DFT results

Crystal & Space group & Case & Theory & Lattice thermal conductivity (κ$_{xx}$ + κ$_{yy}$ + κ$_{zz}$)/3 at 300 K (r2SCAN, BTE) [W/(m·K)] & measured \\
\hline
Ba$_{3}$GeO & Pnma & temperature: 300 & Boltzmann equation in r2SCAN+rVV10 & 1.17 & thermal conductivity = 0.77 W/(m K) (polycrystal, 80.4% dense, 300 K, less the electrons' part, laser flash) \\